First-principles data

Compound	Space group	Case	Functional	Calculated band gap [eV]	experiment
Hg4SiS6	No. 9	-	hybrid DFT (HSE06)	1.3	-
Na3Al2(PO4)3	C2/c	start: r²SCAN	GW (G0W0@r2SCAN)	8.9	-
Hf2TiSe6	No. 148	two-dimensional crystal, 2-layer	optB86b-vdW	0.0	-
CdAs2	I4122	-0.8% biaxial strain in the (001) plane	r2SCAN+rVV10	0.6	unstrained CdAs2 (I4122): band gap = 1.0 eV (298 K)
SbOF3	No. 36	-	hybrid DFT (HSE06)	4.4	-
defect chalcopyrite zinc indium telluride	-	-	HSE06@PBE	1.6	band gap = 1.4 eV (roughly, a direct gap, at an unstated temperature, by optical absorption)
cubic perovskite strontium zirconate	-	-	GW (G0W0@PBE)	5.0	-
NaBiTeS	No. 160	-	vdW-DF3-opt2	1.4	-
2H-aluminum nitride	-	-	hybrid DFT (HSE06)	5.5	band gap = 6.2 eV (2H, direct)
In2GaN3	P3m1	-	hybrid DFT (HSE06)	1.0	-
ScNi3Be	No. 221	-	DFT (r2SCAN)	0.0	-
rock salt barium telluride	-	under an applied pressure of 2 GPa	SCAN	1.9	-
ZrOsBe	No. 62	-	DFT (PBEsol)	0.0	-
Rb2Ca2W3O12	No. 198	-	DFT (r2SCAN)	5.0	-
KMo2AsTe	P-6m2	-	r2SCAN+rVV10	0.0	-
LaCuSe2	No. 166	-	DFT (r2SCAN)	2.2	-
AgReO4 (silver perrhenate)	No. 63	-	hybrid DFT (HSE06)	3.8	-
CaSnS2	No. 123	-	vdW-DF3-opt2	0.0	-
beta-cristobalite SiO2	I-42d	-1.5% biaxial strain in the (110) plane	optB88-vdW	6.6	unstrained SiO2 (phase not stated): band gap = 8.95 eV
Li2(N3)Cl	No. 12	-	DFT (r2SCAN)	4.5	-
BaNiO2	No. 63	-	hybrid DFT (HSE06)	2.7	-
ordered Cd0.4Zn0.6S0.8Se0.2	No. 160	-	DFT (PBEsol)	1.2	-
CsRbSnBr2Cl4	I-4m2	+4.5% shear strain between [100] and [001]	HSE06@PBE	3.2	-
InAlO3	P63/mmc	at 4.5 GPa	HSE06@PBE	4.2	-
CrRuAs	No. 189	-	DFT (PBE)	0.0	-
ZrNbC2	No. 123	-	DFT (r2SCAN)	0.0	-
Hg4B6O13	I-43m	-	DD-r2SCANH with spin-orbit coupling	3.7	-
CaPdGeSi2	No. 107	-	DFT (PBEsol)	0.0	-
cubic perovskite potassium tantalate	-	+2% biaxial strain parallel to (001), zero out-of-plane strain	LDA (VWN)	1.9	unstrained KTaO3 (Pm-3m): band gap = 3.6 eV (powder, diffuse reflectance absorption spectroscopy)
ordered Si0.5Sn0.5	No. 187	-	PBE0	1.4	-
TlPbSeCl	No. 129	-	r2SCAN+rVV10	1.3	-
Rb2K2O(O2)	Cmmm	start: HSE06	GW (G0W0@HSE06)	3.3	-